Compound	Symmetry	Case	Theory	Remark	ε_s	lab value
ThTi2O6	C2/c	+1% uniaxial strain along [010], other dimensions held	r2SCAN	-	36.1	-
Li3VS4	P-43m	-	r2SCAN	-	4.0	-
rock-salt RbCl	Fm-3m	-	PBE	-	5.7	static permittivity 4.91 (298 K, at 5 kHz)
Li3ClF6	Cm	-	HSE06	-	13.1	-
ZrTaO3(BO3)	R3	-	r2SCAN+rVV10	-	21.7	-
ScSn2TaO6	R3m	-	r2SCAN	-	31.0	-
SiSeS	I212121	-	r2SCAN	-	7.5	-
LaAgO2	R-3m	pressure: 10 GPa	PBEsol	-	10.4	-
demicheleite-(I) (BiSI)	Pnma	-	PBE+D3(BJ)	-	36.4	-
Tl2TeS2	Cmc21	-	r2SCAN+rVV10	-	32.8	-
Cd2P3I	C2/c	-	PBE	doubtful: differences from other cells or methods may come from unequal k-meshes, smearings or other settings	19.8	-
Na4ZnP2	R-3m	-	r2SCAN+rVV10	-	8.3	-
Co2O3	R-3c	-	r2SCAN	-	13.7	Co2O3 (spinel type): static permittivity 9.6
Ca4TeS3	Pm-3m	-	PBEsol	-	14.9	-
La2O(IO3)(IO4)	Pca21	-	r2SCAN+D4	-	15.1	-
TeO2	P212121	-	r2SCAN+D4	-	15.4	TeO2 (P41212): static permittivity 23.4 (single crystal, 298 K)
CaS	Fm-3m	constrained to the CaSe lattice	r2SCAN	-	15.0	unstrained CaS (Fm-3m): static permittivity 9.3
In2S3	Cm	-	PBEsol	doubtful	13.2	In2S3 (I41/amd): static permittivity 13.5
NaAlSe2	I4/mcm	-	r2SCAN+rVV10	-	11.5	-
Sc2O3	R-3c	-	PBEsol	-	20.4	Sc2O3 (Ia-3): static permittivity 14
MgO	Fm-3m	-	PBE	-	11.2	static permittivity 9.8 (periclase)
cubic SrCl2	-	-	PBE	-	8.5	static permittivity 9.19 (298 K)
Li2MgGeO4	Pc	-	r2SCAN	-	6.0	-
BaTaNbO6	Pmc21	-	r2SCAN	-	51.7	-